Calculated properties

## Sr2PtGeN (space group P21/m)
r2SCAN meta-GGA results
bulk modulus: 55 GPa

## α′-Ga2S3 (space group #9)
r2SCAN meta-GGA results
bulk modulus: 40 GPa
experimental value: bulk modulus 49 GPa (powder, high-pressure X-ray diffraction data of Lai et al.)

## Nb6NiAl (space group Pm-3)
r2SCAN meta-GGA results
bulk modulus: 179 GPa

## orthorhombic Gd2Co3Ga9 (space group #63)
r2SCAN meta-GGA results
bulk modulus: 119 GPa

## tetragonal ordered AlSb0.2As0.8 (space group #82)
r2SCAN+rVV10 results
bulk modulus: 73 GPa

## cubic SrF2, spin polarisation off
r2SCAN meta-GGA results
bulk modulus: 74 GPa
experimental value: SrF2 (Fm-3m): bulk modulus 71.3 GPa

## rhombohedral SrCo2Si (space group #166)
r2SCAN meta-GGA results
bulk modulus: 85 GPa

## hexagonal Zr6ZnTe2 (space group #189)
r2SCAN meta-GGA results
bulk modulus: 115 GPa

## CaMn2Si4O12 (space group P1)
r2SCAN+U results
bulk modulus: 110 GPa

## Zr3Mn2Ge3 (space group Cmcm)
r2SCAN meta-GGA results
bulk modulus: 122 GPa

## Cu6PtO8 (space group Immm)
r2SCAN meta-GGA results
bulk modulus: 138 GPa

## cubic VZn7 (space group #225)
r2SCAN meta-GGA results
bulk modulus: 88 GPa

## tetragonal Sc2Rh4ZnIn (space group #123)
r2SCAN meta-GGA results
bulk modulus: 167 GPa

## monoclinic Mn2PdO6 (space group #12)
r2SCAN+U+rVV10 results
bulk modulus: 80 GPa

## orthorhombic VW2Mo (space group #71)
r2SCAN meta-GGA results
bulk modulus: 279 GPa

## monoclinic ScTi4Se8 (space group #5)
r2SCAN meta-GGA results
bulk modulus: 54 GPa